hcp Cd: calculated and measured properties

### C13
| source | value | notes |
|---|---|---|
| B3LYP | 18.5 GPa | calculated |
| PBEsol | 38.2 GPa | calculated |
| optB88-vdW | 27.5 GPa | calculated |
| PBE | 30 GPa | calculated |
| PBE0 | 33.3 GPa | calculated |
| LDA | 51.2 GPa | calculated |
| r2SCAN+rVV10 | 37.4 GPa | calculated |
| MS2 | 40.5 GPa | calculated |
| AM05 | 35.9 GPa | calculated |
| optB86b-vdW | 35.7 GPa | calculated |
| r2SCAN | 32.4 GPa | calculated |
| r2SCAN+D4 | 35.3 GPa | calculated |
| SevenNet-0 (machine-learned potential) | 28.42 GPa | calculated |
| HSE06 | 32.5 GPa | calculated |
| measured | 38.3 GPa | hcp, single crystal, 298 K |
| measured | 40.6 GPa | single crystal, 298 K |
| measured | 40.53 GPa | hcp, single crystal, 300 K, adiabatic |

### C66
| source | value | notes |
|---|---|---|
| rVV10 | 7.9 GPa | calculated |
| revTPSS | 42.9 GPa | calculated |
| LDA | 39.9 GPa | calculated |
| PBEsol | 32 GPa | calculated |
| PBE | 18.2 GPa | calculated |
| r2SCAN | 38.7 GPa | calculated |
| RPBE | 9.5 GPa | calculated |
| PBE0 | 45.8 GPa | calculated |
| revPBE | 12 GPa | calculated |
| SCAN | 42.8 GPa | calculated |
| AM05 | 41.2 GPa | calculated |
| HSE06 | 36 GPa | calculated |
| HSEsol | 45 GPa | calculated |
| PBE+D3 | 26.3 GPa | calculated |
| measured | 37.4 GPa | hcp, single crystal, 298 K |
| measured | 37.74 GPa | single crystal, 300 K |
| measured | 37.6 GPa | hcp, 293 K |
| measured | 38 GPa | single crystal |

### Poisson's ratio
| source | value | notes |
|---|---|---|
| revTPSS | 0.296 | calculated |
| rVV10 | 0.409 | calculated |
| AM05 | 0.292 | calculated |
| r2SCANh | 0.269 | calculated |
| HSE06 | 0.275 | calculated |
| PBEsol | 0.331 | calculated |
| PBE0 | 0.238 | calculated |
| PBE | 0.349 | calculated |
| r2SCAN | 0.291 | calculated |
| RPBE | 0.374 | calculated |
| PBE+D3 | 0.34 | calculated |
| vdW-DF3-opt2 | 0.322 | calculated |
| LDA | 0.324 | calculated |
| r2SCAN+D3(BJ) | 0.31 | calculated |
| measured | 0.3 | hexagonal, polycrystal |
| measured | 0.295 | polycrystal |

### Density
| source | value | notes |
|---|---|---|
| PBEsol | 8.892 g/cm³ | calculated |
| r2SCAN+rVV10 | 8.72 g/cm³ | calculated |
| PBE+D3(BJ) | 8.835 g/cm³ | calculated |
| PBE | 8.18 g/cm³ | calculated |
| r2SCAN | 8.44 g/cm³ | calculated |
| measured | 8650 kg/m³, or 8.65 g/cm³ | hcp, 293 K |
| measured | 8.64 g/cm³ | hcp, 293 K |
| measured | 8.6 g/cm³ | hexagonal |
| measured | 8.642 g/cm³ | hexagonal, 293 K |

### Electron-phonon coupling
| source | value | notes |
|---|---|---|
| PBEsol | 0.432 | calculated |
| r2SCAN | 0.665 | calculated |
| measured | 0.38 | hcp |
| measured | 0.4 | recommended thermodynamic lambda |
| measured | 0.42 | by McMillan's formula, from superconducting Tc |

### Lattice constant a
| source | value | notes |
|---|---|---|
| r2SCAN | 2.963 Å | calculated |
| LAK | 3.043 Å | calculated |
| revPBE | 3.07 Å | calculated |
| PBE0 | 3.017 Å | calculated |
| PBE | 3.032 Å | calculated |
| r2SCAN+rVV10 | 2.948 Å | calculated |
| r2SCAN+D4 | 2.949 Å | calculated |
| PBEsol | 2.959 Å | calculated |
| RPBE | 3.087 Å | calculated |
| AM05 | 2.946 Å | calculated |
| vdW-DF3-opt2 | 2.97 Å | calculated |
| HSE06 | 3.015 Å | calculated |
| LDA | 2.919 Å | calculated |
| revPBE+D3 | 2.987 Å | calculated |
| measured | 2.973 Å | hcp, 293 K |
| measured | 2.979 Å | hcp |
| measured | 2.979 Å | HCP |

### Volume
| source | value | notes |
|---|---|---|
| PBE | 22.69 Å³/atom | calculated |
| HSE06 | 22.08 Å³/atom | calculated |
| PBE+D4 | 21.32 Å³/atom | calculated |
| revPBE+D3 | 20.8 Å³/atom | calculated |
| LDA | 19.8 Å³/atom | calculated |
| WC | 20.65 Å³/atom | calculated |
| PBE0 | 21.95 Å³/atom | calculated |
| N12 | 21.55 Å³/atom | calculated |
| r2SCANh | 21.69 Å³/atom | calculated |
| RPBE+D3 | 23.45 Å³/atom | calculated |
| PET-MAD-S 1.6 (machine-learned potential) | 22.27 Å³/atom | calculated |
| r2SCAN | 22.02 Å³/atom | calculated |
| PBEsol | 20.99 Å³/atom | calculated |
| PET-OMat-S (machine-learned potential) | 22.67 Å³/atom | calculated |
| measured | 21.59 Å³/atom | diffraction |

### C12
| source | value | notes |
|---|---|---|
| HSE06+D3 | 42.7 GPa | calculated |
| r2SCANh | 42 GPa | calculated |
| PET-OMat-S (machine-learned potential) | 44.58 GPa | calculated |
| HSE06 | 37.5 GPa | calculated |
| MACE-MPA-0 (machine-learned potential) | 43.44 GPa | calculated |
| LDA | 60.3 GPa | calculated |
| r2SCAN+D3(BJ) | 55.68 GPa | calculated |
| r2SCAN | 47.5 GPa | calculated |
| RPBE | 35.8 GPa | calculated |
| PBE | 43.6 GPa | calculated |
| PBE0 | 33.6 GPa | calculated |
| PBEsol | 56.51 GPa | calculated |
| B3LYP | 39.8 GPa | calculated |
| SevenNet-0 (machine-learned potential) | 48.02 GPa | calculated |
| measured | 40.4 GPa | - |
| measured | 40 GPa | hexagonal, single crystal, 298 K, adiabatic |
| measured | 39.5 GPa | hexagonal, single crystal, 300 K |

### Lattice constant c
| source | value | notes |
|---|---|---|
| PBEsol | 5.541 Å | calculated |
| rVV10 | 5.729 Å | calculated |
| BEEF-vdW | 5.474 Å | calculated |
| PBE0 | 5.571 Å | calculated |
| r2SCAN | 5.791 Å | calculated |
| optB88-vdW | 5.795 Å | calculated |
| rev-vdW-DF2 | 5.627 Å | calculated |
| PBE | 5.692 Å | calculated |
| vdW-DF3-opt2 | 5.702 Å | calculated |
| MS2 | 5.567 Å | calculated |
| r2SCAN+rVV10 | 5.69 Å | calculated |
| r2SCAN+D3 | 5.666 Å | calculated |
| HSE06 | 5.636 Å | calculated |
| LDA | 5.407 Å | calculated |
| measured | 5.62 Å | hcp, 298 K |
| measured | 5.619 Å | hexagonal |
| measured | 5.617 Å | 293 K |
| measured | 5.616 Å | hcp, polycrystal, 298 K, powder x-ray diffraction |

### Transverse speed of sound
| source | value | notes |
|---|---|---|
| AM05 | 1.72 km/s | calculated |
| MS2 | 1.79 km/s | calculated |
| PBE+D3 | 1.49 km/s | calculated |
| SevenNet-l3i5 (machine-learned potential) | 0.752 km/s | calculated |
| vdW-DF-cx | 1.68 km/s | calculated |
| PBE | 0.867 km/s | calculated |
| PET-OMat-S (machine-learned potential) | 0.989 km/s | calculated |
| PBEsol | 1.525 km/s | calculated |
| r2SCAN+D3(BJ) | 1.643 km/s | calculated |
| LAK | 1.43 km/s | calculated |
| rVV10 | 0.981 km/s | calculated |
| r2SCAN | 1.66 km/s | calculated |
| LDA | 1.7 km/s | calculated |
| RPBE | 1.06 km/s | calculated |
| measured | 1.5 km/s | polycrystal, 293 K |